CoCuO$_2$ delafossite was studied in r2SCAN, where its theoretical density equals 6.56 g/cm3, its signed distance to the hull of all other phases (positive above) equals -61 meV atom⁻¹ and its cohesive energy per atom equals 4.69 eV/atom. Within PBEsol, trigonal AsBr2Lu2 [P-3m1, #164] is found to have an intrinsic resistivity at 300 K of 30 uOhm cm. Within PBE, AsO$_4$Tb [#88] is found to have an elastic shear modulus of 66.1 GPa and an elastic modulus (E) of 172 GPa. Within r2SCAN, FeO$_4$Pd [#65] is found to have a maximum local magnetic moment of 1.62 Bohr magnetons, a spontaneous magnetization of 0.00 T, a magnitude of the spin polarization at the Fermi level of 0.0 % and an energy gain of the FM state over the most stable alternative spin configuration of -64.4 meV per magnetic atom. Li$_3$PS$_4$ [#217] was studied in r²SCAN+rVV10, where its CBM effective mass equals 0.63 m_0. A (11$\bar{2}$0)-oriented slab of C$_2$TaV (~9 Å thick ({110} of the parent cubic lattice)) was studied in WC, where its calculated band-gap energy equals 0.0 eV. Cs$_3$Pb$_{10}$Pd$_2$ [#38] was studied in r²SCAN+rVV10, where its theoretical density equals 6.77 g/cm3, its signed distance to the hull of all other phases (positive above) equals 88 meV atom⁻¹, its cohesive energy per atom equals 3.01 eV/atom and its DOS at the Fermi level equals 0.35 per eV per atom. NaCl-type CaTe was studied in PBE, where its mean atomic volume equals 33 Å^3/atom. In the lab, it shows a volume of 31.93 Å³/atom (diffraction). Within PBEsol, c-AsB (under uniaxial strain of +3.6% in the [111] direction, other dimensions fixed) (remark: without LO-TO splitting) is found to have a maximum zone-center phonon frequency (no LO-TO splitting) of 679 1/cm. Experimentally, unstrained AsB (zinc blende, F-43m) has a highest zone-centre phonon of 697.7 cm⁻¹ (single crystal, Raman spectroscopy). Cl$_6$GaNS$_2$ [#44] was studied in HSE06, where its calculated band-gap energy equals 2.6 eV. K3CoO4 [I-42m] was studied in r²SCAN+U, where its net magnetic moment μ equals 0.0 μB/atom. Au$_2$S [#224] was studied in WC, where its mean atomic volume equals 24 Å^3/atom. Measurements on it find a volume of 21.09 Å³/atom (diffraction). Within HSE06, wurtzite SZn [#186] (+3% biaxial strain parallel to (0001)) is found to have a calculated lowest direct band-gap energy E$_{dir}$ of 3.314 eV. Experiment gives unstrained SZn (2H, P63mc) a band gap of 3.91 eV (2 K, gap at Gamma). Within r2SCAN, CuGeLi [#194] is found to have a theoretical density of 5.70 g/cm3, a signed distance to the hull of all other phases (positive above) of 42 meV atom⁻¹, a cohesive energy per atom of 3.32 eV/atom and a DOS at the Fermi level of 0.26 per eV per atom. Within LDA, GaAl2P2As [I-4m2] is found to have a frequency of the lowest Γ-point optical mode (negative values denote imaginary frequencies) of 93.62 1/cm. BeNa$_4$P$_2$ [#166] was studied in HSE06, where its calculated smallest valence-to-conduction band separation at the same k-point equals 1.83 eV.